compound & symmetry & system & functional & remark & result & measured \\
\hline
La2ScLuO6 & Pm & - & PBE & doubtful & hole mass (harmonic mean over directions) 2.342 m_e & - \\
Al$_{2}$AsSb & R3m & H$_\text{i}^{0}$ center, vs. pure elements, 28 atoms/cell & PBEsol+D3 & doubtful: it includes the strain energy of another functional's geometry & formation energy 1.1 eV & - \\
L12 InPt$_{3}$ & Pm$\bar{3}$m & - & PBE & - & bulk modulus 195 GPa & - \\
RhAl3 & P-6m2 & - & LDA & - & lowest optical phonon at the zone centre (negative if imaginary) 103.8 cm⁻¹ & - \\
BeLi$_{2}$GeO$_{4}$ & Pc & - & PBE & - & net magnetic moment 0.0 μB/atom & - \\
K$_{2}$SrC$_{2}$O$_{6}$ & R$\bar{3}$m & - & r²SCAN+rVV10 & - & formation energy -2.2 eV/atom & - \\
VCu$_{4}$SCl$_{6}$ & F$\bar{4}$3m & - & r²SCAN+U & - & shear modulus 13 GPa; Young's modulus 36 GPa & - \\
Al2O3: α-Al2O3 with 1 Al, 1 F and 2 N added, and 3 O removed, in charge state +2, structure 1a944a & - & - & PBEsol & - & energy from the start -2.67 eV & - \\
PtCu & P$\bar{6}$m2 & - & PET-OMAD-S (machine-learned potential) & - & bulk modulus 203 GPa & - \\
TlBi2O4Br & P4/mmm & - & r²SCAN+rVV10 & - & shear modulus 27 GPa; Young's modulus 73 GPa & - \\
RuGe$_{4}$P$_{4}$ & P1 & - & r²SCAN & - & formation energy -0.3 eV/atom & - \\
ZnMg$_{5}$S$_{6}$ & C2/m & - & WC & - & theoretical band gap 1.9 eV & - \\
MoVInO$_{7}$ & R$\bar{3}$ & - & r²SCAN & - & net magnetic moment 0.0 μB/atom & - \\
BeHg$_{2}$BiF$_{7}$ & P1 & - & HSE06 & - & volume 16 Å³/atom & - \\
Ti$_{2}$MgB$_{2}$N$_{2}$ & R$\bar{3}$m & - & PBE & - & formation energy -1.1 eV/atom & - \\
Al$_{5}$GaN$_{6}$ & P31m & Pb$_\text{Al}$ center (site 1 of 2), 1-in-15 replacement & r²SCAN & - & net spin moment of the cell 1 μB; largest spin moment on one atom 0.192 μB & - \\
NbZrB$_{2}$P & P3m1 & - & r²SCAN & - & net magnetic moment 0.0 μB/atom & - \\
AgAuI2 & I4/mcm & - & PBEsol & - & density of states within about 0.2 eV of the Fermi level 0.607 states/eV per atom & - \\
Tl$_{2}$WO$_{4}$ (thallium(I) tungstate) & P$\bar{3}$m1 & - & r²SCAN+rVV10 & - & volume 19 Å³/atom & - \\
HfCs$_{2}$SeS$_{2}$ & Cmcm & - & HSE06 & - & theoretical least direct gap 2.79 eV & - \\
Sn$_{4}$In$_{3}$P$_{3}$S$_{4}$ & P1 & - & r²SCAN & - & density 4.83 g/cm³; energy above competing phases 47 meV/atom; cohesive energy 3.41 eV/atom & - \\
2H-molybdenum diselenide & P6$_{3}$/mmc & - & optB86b-vdW & - & density 6.85 g/cm³; energy above competing phases -268 meV/atom & density 6.9 g/cm³ (2H) \\
Mn5RhPd2 & R-3m & - & r²SCAN & - & density 8.31 g/cm³; cohesive energy 4.06 eV/atom; states at Fermi level 0.59 per eV per atom & - \\
Sn$_{2}$GaAuBa$_{4}$ & Amm2 & - & r²SCAN+rVV10 & - & net magnetic moment 0.0 μB/atom & - \\
CsBS$_{2}$ & I4/mcm & - & DD-r²SCANH with spin-orbit coupling & - & excess of the least direct gap over the band gap by DD-r2SCANH 0.00 eV & - \\
rock salt hafnium mononitride & - & biaxially strained by -3.6% in the (110) plane & PBEsol & - & electron-phonon coupling constant λ 0.669; electrons' mean free path at 300 K 7.168 nm & - \\
HfPdTe$_{2}$ & P3m1 & - & HSE06 & - & theoretical least direct gap 1.29 eV & - \\
rutile lead(IV) oxide & - & at 3 gigapascals & PBEsol & without LO-TO splitting & highest zone-center phonon frequency 640 cm-1 & PbO2 (P42/mnm) at ambient pressure: highest zone-centre phonon 653 cm⁻¹ (Raman) \\
AuRb$_{2}$BrF$_{8}$ & Immm & - & r²SCAN+rVV10 & - & largest Brillouin figure n⁷p²/ρv 175 10⁻⁹ m² s/kg; change of the mean refractive index with pressure 17.98 10⁻³ per GPa; largest acousto-optic figure of merit for longitudinal sound 13.47 10⁻¹⁵ s³/kg & - \\
NbVCS & R3m & - & r²SCAN & - & elastic Debye temperature 541.2 K & - \\
Li$_{18}$Si$_{5}$Ge$_{3}$ & P3m1 & - & r²SCAN & - & density of states within about 0.4 eV of the Fermi level 0.194 states/eV per atom & - \\
MnCrVO6 & P-1 & - & r²SCAN+U & - & net magnetic moment 0.0 μB/atom & - \\